DFT-HSE06 predicts that Li3Lu3Te2O12 (space group R3) has a calculated band gap of 5.06 eV.
PET-OMat-S+D3(BJ) (machine-learned potential) gives a sheet of SnSSe (space group Pm) (2 layers) a cleavage energy of 0.34 J/m2.
PBEsol+DMFT at 600 K, paramagnetic gives LiNi2SbO6 (space group R3) (double counting: following, kelvin: 600) a paramagnet's gap by DMFT of 1.5 eV, a paramagnet's largest lasting local moment along one axis by DMFT of 1.8 μB and a largest instantaneous local moment along one axis by DMFT of 1.88 μB.
DFT-r2SCAN gives HfRe2B (space group Pnma) a density of 17.03 g/cm³, an energy above competing phases of 133 meV/atom, a cohesive energy of 7.37 eV/atom and a states at Fermi level of 0.70 per eV per atom.
DFT-PBEsol gives rocksalt strontium oxide (space group Fm-3m) a mean electron effective mass of 0.50 m_e. Experiment gives it an electron mass of 0.77 m_e (polaron, Hall mobility).
DFT-r2SCAN predicts that La2ScAlO6 (space group R-3) has a density of 6.14 g/cm³, an energy above competing phases of 19 meV/atom and a cohesive energy of 6.96 eV/atom.
PW91 gives YScAlN3 (space group P3m1) a hole mass (harmonic mean over directions) of 0.434 m_e.
r2SCAN+D4 predicts that MoO2(OH)2 (space group Fmm2) has a density of 3.61 g/cm³. In experiments on MoO2(OH)2 (phase not stated), the density is 3.112 g/cm³.
DFT-r2SCAN gives AgCdSb2O7 (space group Imma) a formation energy of -1.29 eV/atom.
DFT-r2SCAN predicts that LiCuBeSe2 (space group P-4m2) has a volume of 16.5 Å³/atom.
GW (G0W0 from PBE) gives rocksalt potassium fluoride a calculated band gap of 9.86 eV. Experiment gives it a band gap of 10.8 eV (rock salt, mostly low-temperature values).
DFT-PBE gives hexagonal lithium phosphide (space group P63/mmc) a volume of 14.7 Å³/atom. As measured, Li3P (P63/mmc) has a volume of 14.63 Å³/atom (167 K, diffraction).
r2SCAN+rVV10, averaged at 300 K predicts that Ca2Mn4As3P (space group P-3m1) has a mean hole mass of 0.46 mₑ.
DFT (LDA) gives silver a volume of 16.1 Å³/atom. Measurements on it find a volume of 16.87 Å³/atom (diffraction).
DFT-PBEsol predicts that α-GeTe (space group R3m) (-2% biaxial strain in the (0001) plane) has a strain normal to the (0001) plane of 1.910 %.
DFT-r2SCAN predicts that a two-dimensional structure of TiSnSe4 has a lowest optical phonon at the zone centre (negative if imaginary) of 34.11 cm⁻¹.
r2SCAN+rVV10 gives BiSiTe3 (space group R-3) a formation energy of -0.22 eV/atom.
DFT-r2SCAN predicts that Li5CuO3 (space group Cmme) has an electronic permittivity by r2SCAN of 3.62.
DFT-r2SCAN predicts that NaBiHgF6 (space group P3) has a bulk modulus of 86 GPa.
PBEsol+DMFT at 600 K, paramagnetic gives γ-cobalt orthosilicate (double counting: following, kelvin: 600) a gap of the paramagnet by DMFT of 3.9 eV, a paramagnet's largest lasting local moment along one axis by DMFT of 2.9 μB and a largest instantaneous local moment along one axis by DMFT of 2.90 μB.
DFT-PBEsol predicts that indium phosphide (+1.5% biaxial strain in the (001) plane) has a lowest optical phonon at the zone centre (negative if imaginary) of 287.7 cm⁻¹, a mean lattice thermal conductivity at 300 K of 66.88 W/(m K), a lattice thermal conductivity across the c axis at 300 K of 67.57 W/(m K), a lattice thermal conductivity along the c axis at 300 K of 65.50 W/(m K) and a mean lattice thermal conductivity at 300 K with a single isotope of each element of 67.57 W/(m K). As measured, InP (F-43m) has a thermal conductivity of 0.68 W/(cm K) (300 K, n-type). As measured, unstrained InP (F-43m) has a thermal conductivity of 69 W/(m K) and a thermal conductivity of 68 W/(m K) (300 K, handbook value).
DFT-r2SCAN predicts that ZrRhSi (space group P-62m) has a density of 7.71 g/cm³, a cohesive energy of 6.39 eV/atom and a states at Fermi level of 0.64 per eV per atom.
EAM (force field) predicts that TaW2Mo (space group Cmm2) has a bulk modulus of 268 GPa.
the Bethe-Salpeter equation (on r2SCAN's bands, from HSE06's gap) predicts that GeBrF (space group P212121) (gap: HSE06) has a photon energy of the first bright exciton (counted from HSE06's gap) of 3.87 eV.